Computed values

r2SCAN and PBEsol+U run on FeZr2S4 [Cm] finished: static dielectric constant = 32.3
DFT (PBEsol) run on Mg3La2O6 [R3m] (remark: doubtful) finished: static dielectric constant = 18.9
r2SCAN and r2SCAN+rVV10 run on Ba3SnP3 [P21/c] finished: static dielectric constant = 25.4
r2SCAN meta-GGA run on In2O3 [C2/m] finished: static dielectric constant = 21.3
r2SCAN+D3(BJ)-ATM run on BaSrLa4Mg2O10 [I422] finished: static dielectric constant = 45.3
DFT (PBEsol) run on In4GaAl3P8 [P-4m2] finished: static dielectric constant = 12.4
r2SCANh run on MgBe2As2 [P-3m1] finished: static dielectric constant = 17.5
r2SCAN+U, with HSE06's ε∞ run on Sr2CuO2Cl2 [I4/mmm] finished: static dielectric constant = 9.7; vs experimental value: static permittivity = 8.3 (quoted experimental value)